Task: estimate the PBEsol + spin-orbit coupling result for LaPtIn (space group P-62m).
Answer: electron–phonon coupling constant λ 0.43, Σλ_ν/λ for the three lowest phonon branches (ν = 1–3) 20 %, superconducting critical temperature Tc 0.33 K, anisotropic superconducting transition temperature 0.34 K, critical temperature Tc estimated with McMillan's equation 0.38 K and Allen-Dynes superconducting critical temperature 0.39 K

Task: estimate the DFT-r2SCAN result for ErPdAl (space group Pnma).
Answer: electron–phonon coupling constant λ 0.33, Σλ_ν/λ for the three lowest phonon branches (ν = 1–3) 26 %, superconducting critical temperature Tc in the absence of 4f moments 0.00 K, anisotropic superconducting Tc neglecting 4f magnetic moments 0.00 K, renormalized Sommerfeld coefficient γ0(1 + λep) 3.7 mJ/(K² mol of formula units) and density of states at the Fermi level for both spins 0.39 per eV per atom

Q: What does DFT-r2SCAN give for cubic HoZn (space group Pm3̄m)?
A: The electron–phonon coupling constant λ is 0.64, the Σλ_ν/λ for the three lowest phonon branches (ν = 1–3) is 49 %, the superconducting critical temperature Tc in the absence of 4f moments is 2.4 K, the anisotropic superconducting Tc neglecting 4f magnetic moments is 2.9 K, the critical temperature Tc from McMillan's formula with 4f magnetism ignored is 2.6 K and the Allen-Dynes superconducting critical temperature in the absence of 4f moments is 2.7 K.

Q: What does PBEsol + spin-orbit coupling give for cubic HfRuPtZn (space group F4̄3m)?
A: The electron–phonon coupling constant λ is 0.06, the Σλ_ν/λ for the three lowest phonon branches (ν = 1–3) is 51 %, the superconducting critical temperature Tc is 0.00 K, the anisotropic superconducting transition temperature is 0.00 K, the renormalized Sommerfeld coefficient γ0(1 + λep) is 0.92 mJ/(K² mol of formula units) and the density of states at the Fermi level for both spins is 0.09 per eV per atom.

Task: estimate the DFT-r2SCAN result for TiGe2 (space group Cmcm).
Answer: electron–phonon coupling constant λ 0.22, Σλ_ν/λ for the three lowest phonon branches (ν = 1–3) 16 %, superconducting critical temperature Tc 0.00 K, anisotropic superconducting transition temperature 0.00 K, renormalized Sommerfeld coefficient γ0(1 + λep) 2.4 mJ/(K² mol of formula units) and density of states at the Fermi level for both spins 0.27 per eV per atom

Task: estimate the DFT-r2SCAN result for beta-brass (CuZn) (space group Pm-3m).
Answer: electron–phonon coupling constant λ 0.30, Σλ_ν/λ for the three lowest phonon branches (ν = 1–3) 72 %, superconducting critical temperature Tc 0.00 K, anisotropic superconducting transition temperature 0.00 K, renormalized Sommerfeld coefficient γ0(1 + λep) 1.4 mJ/(K² mol of formula units) and density of states at the Fermi level for both spins 0.23 per eV per atom

Q: What does DFT-PBEsol give for cubic NpB₁₂ (space group Fm3̄m)?
A: The EPC constant λ for minority-spin electrons is 0.24 and the λtr (minority spin) is 0.25.

Q: What does DFT-PBEsol give for NiPt (space group Pmma)?
A: The EPC constant λ for minority-spin electrons is 0.55 and the λtr (minority spin) is 0.64.

Q: What does DFT-r2SCAN give for Pt7Sb (space group Fm-3m)?
A: The electron–phonon coupling constant λ is 0.68, the Σλ_ν/λ for the three lowest phonon branches (ν = 1–3) is 42 %, the superconducting critical temperature Tc is 1.7 K, the anisotropic superconducting transition temperature is 2.1 K, the critical temperature Tc estimated with McMillan's equation is 2.0 K and the Allen-Dynes superconducting critical temperature is 2.0 K.

Task: estimate the DFT-r2SCAN result for cubic Ti₃ZnC (space group Pm3̄m).
Answer: electron–phonon coupling constant λ 0.31, Σλ_ν/λ for the three lowest phonon branches (ν = 1–3) 21 %, superconducting critical temperature Tc 0.00 K, anisotropic superconducting transition temperature 0.00 K, renormalized Sommerfeld coefficient γ0(1 + λep) 9.0 mJ/(K² mol of formula units) and density of states at the Fermi level for both spins 0.58 per eV per atom

Task: estimate the DFT-r2SCAN result for Ti4As3 (space group I-43d).
Answer: electron–phonon coupling constant λ 0.77, Σλ_ν/λ for the three lowest phonon branches (ν = 1–3) 12 %, superconducting critical temperature Tc 7.5 K, anisotropic superconducting transition temperature 9.0 K, critical temperature Tc estimated with McMillan's equation 8.0 K and Allen-Dynes superconducting critical temperature 8.3 K

Experimentally, SnAs (Fm-3m) has an electron–phonon coupling constant of 0.62 (by McMillan's formula, from transport and heat capacity measurements) and a superconducting temperature of 3.5 K (NaCl structure).
Task: estimate the DFT-r2SCAN result for rock salt SnAs (space group Fm3̄m).
Answer: electron–phonon coupling constant λ 0.55, Σλ_ν/λ for the three lowest phonon branches (ν = 1–3) 36 %, superconducting critical temperature Tc 1.6 K, anisotropic superconducting transition temperature 1.6 K, critical temperature Tc estimated with McMillan's equation 1.8 K and Allen-Dynes superconducting critical temperature 1.8 K

Task: estimate the DFT-PBEsol result for tetragonal GdRu₂Ge₂ (space group I4/mmm).
Answer: EPC constant λ for minority-spin electrons 0.29 and λtr (minority spin) 0.31

Q: What does DFT-r2SCAN give for tetragonal NdAg₂Si₂ (space group I4/mmm)?
A: The electron–phonon coupling constant λ is 0.22, the Σλ_ν/λ for the three lowest phonon branches (ν = 1–3) is 18 %, the superconducting critical temperature Tc in the absence of 4f moments is 0.00 K, the anisotropic superconducting Tc neglecting 4f magnetic moments is 0.00 K, the renormalized Sommerfeld coefficient γ0(1 + λep) is 3.0 mJ/(K² mol of formula units) and the density of states at the Fermi level for both spins is 0.21 per eV per atom.

Q: What does DFT-r2SCAN give for orthorhombic YSc₄O (space group Cmcm)?
A: The electron–phonon coupling constant λ is 0.45, the Σλ_ν/λ for the three lowest phonon branches (ν = 1–3) is 21 %, the superconducting critical temperature Tc is 0.63 K, the anisotropic superconducting transition temperature is 0.90 K, the critical temperature Tc estimated with McMillan's equation is 0.74 K and the Allen-Dynes superconducting critical temperature is 0.75 K.

Measurements on Ru7B3 (P63mc) find an electron–phonon coupling constant of 0.48 (hexagonal Ru7B3, ceramic, by McMillan's formula, specific heat and Tc) and a superconducting temperature of 3.3 K (by resistivity and AC susceptibility, on a polycrystal).
Q: What does DFT-r2SCAN give for hexagonal Ru₇B₃ (space group P6₃mc)?
A: The electron–phonon coupling constant λ is 0.95, the Σλ_ν/λ for the three lowest phonon branches (ν = 1–3) is 11 %, the superconducting critical temperature Tc is 12 K, the anisotropic superconducting transition temperature is 12 K, the critical temperature Tc estimated with McMillan's equation is 12 K and the Allen-Dynes superconducting critical temperature is 13 K.